DD-RSH-CAM run on O9V2Zn4 (space group #4), vanadium-on-Zn antisite defect, position 2a, x/a = 0.28, y/b = 0.7, z/c = 0.39 finished: trap level Et − Ev (2+/+) = 2.70 eV, trap depth Ec − Et (2+/+) = 2.95 eV
r2SCAN meta-GGA run on MgS4Ta2 (space group #44), at a temperature of 300 K finished: phononic part of the thermal conductivity = 15 W/mK, phonon thermal conductivity of the isotopically pure crystal = 15 W/mK, lattice thermal conductivity including grain-boundary scattering (100 nm grains) = 8.4 W/mK, lattice thermal diffusivity = 7.8 mm²/s, isochoric heat capacity Cv = 1.98 MJ/(m³ K), anharmonic phonon line width in % of frequency (heat-capacity-weighted average) = 1.2
r2SCAN meta-GGA run on BiGaO6Sb (space group #163) finished: elastic shear modulus = 80.6 GPa, modulus of elasticity = 207 GPa, Poisson ratio (ν) = 0.28, density = 7.46 g/cc, bulk modulus = 157 GPa, AU = 0.39
r2SCAN meta-GGA run on MnP-type PdSn finished: magnetization M = 0.00 μ_B/atom
HSE06 hybrid DFT run on wurtzite AlN (space group #186), Al-site Hf paired with Al-site Y finished: association energy for Fermi level at the valence band maximum (positive if bound) = -0.11 eV, association energy for Fermi level in the middle of the gap (positive if bound) = 0.00 eV, association energy for Fermi level at the conduction band minimum (positive if bound) = 0.69 eV, association energy for neutral defects (positive if bound) = 0.41 eV
HSE06 hybrid DFT run on pyrargyrite Ag3SbS3 (space group R3c) finished: calculated minimum direct energy gap = 2.13 eV, calculated band gap with SOC = 1.44 eV, calculated direct band gap with SOC = 2.00 eV; vs experiment: band gap 1.77 eV (single crystal, thermal gap from intrinsic conductivity, conductivity vs temperature)
HSE06 hybrid DFT run on Ni7O12Y (space group #204) finished: magnitude of the largest Ni magnetic moment within atomic spheres = 1.11 μ_B
r2SCAN meta-GGA run on a-Fe0.65Co0.24B0.11 (remark: a learned potential made the glass) finished: specific heat capacity in the harmonic approximation at 500 K = 0.463 kJ/(kg K), specific heat capacity in the harmonic approximation at 600 K = 0.469 kJ/(kg K)
the study of a defect (r2SCAN, against HSE06's band edges) run on sulvanite-type Cu3S4Ta (space group #215), Ta-site Hf finished: mid-gap defect formation energy in the most favourable chemical-potential limit = 0.52 eV
r2SCAN meta-GGA run on AuRb3Sn4 (space group #59) finished: n(Sn 5p) per atom summed over filled states = 2.9, centre of gravity of the occupied Sn 5p states with respect to the top of the valence band = -1.64 eV
HSE06 hybrid DFT run on Ag2CrO4 (space group #121) finished: calculated Eg = 2.14 eV; vs experiment: Ag2CrO4 (Pnma): band gap 1.8 eV (295 K, optical absorption edge)
r2SCAN+rVV10 run on C6H4BClFIO2 (space group P-1) finished: shortest I–Cl distance = 2.50 Å